{"compound": "tricobalt boride", "space_group": "Pnma", "method": "PBE", "V/N [Å3/atom]": 9.4, "lab value": "volume 9.54 Å³/atom (diffraction)"}
{"compound": "fluorite-type LuH2", "space_group": "Fm-3m", "method": "WC", "V/N [Å3/atom]": 10.1, "lab value": "volume 10.62 Å³/atom (diffraction)"}
{"compound": "CaMgZn4", "space_group": "F-43m", "method": "r²SCAN", "V/N [Å3/atom]": 17.9}
{"compound": "anatase (titanium(IV) oxide)", "system": "biaxially strained by +1.5% in the (110) plane", "method": "PBEsol", "V/N [Å3/atom]": 11.5, "lab value": "unstrained TiO2 (I41/amd): volume 11.35 Å³/atom (298 K, diffraction)"}
{"compound": "Cd2SSe", "space_group": "P-6m2", "method": "PBE", "V/N [Å3/atom]": 22.4}
{"compound": "InBi4F", "space_group": "P-3m1", "method": "r2SCAN+rVV10", "V/N [Å3/atom]": 31.2}
{"compound": "VW4C4N", "space_group": "Pmm2", "method": "r²SCAN", "V/N [Å3/atom]": 10.1}
{"compound": "dititanium monoxide", "space_group": "R3", "method": "r²SCAN", "V/N [Å3/atom]": 12.1}
{"compound": "ordered K0.25Li0.75I", "space_group": "Pm-3m", "method": "PBE+D3(BJ)", "V/N [Å3/atom]": 31.1}
{"compound": "ordered Ge0.75Si0.25", "space_group": "R3m", "system": "biaxially strained by -1.2% in the (11-20) plane", "method": "PBE", "V/N [Å3/atom]": 22.6}
{"compound": "LuBiO3", "space_group": "R3c", "method": "r2SCAN+D4", "V/N [Å3/atom]": 15.0}
{"compound": "LiTlMnF6", "space_group": "P312", "method": "r2SCAN+U", "V/N [Å3/atom]": 12.7}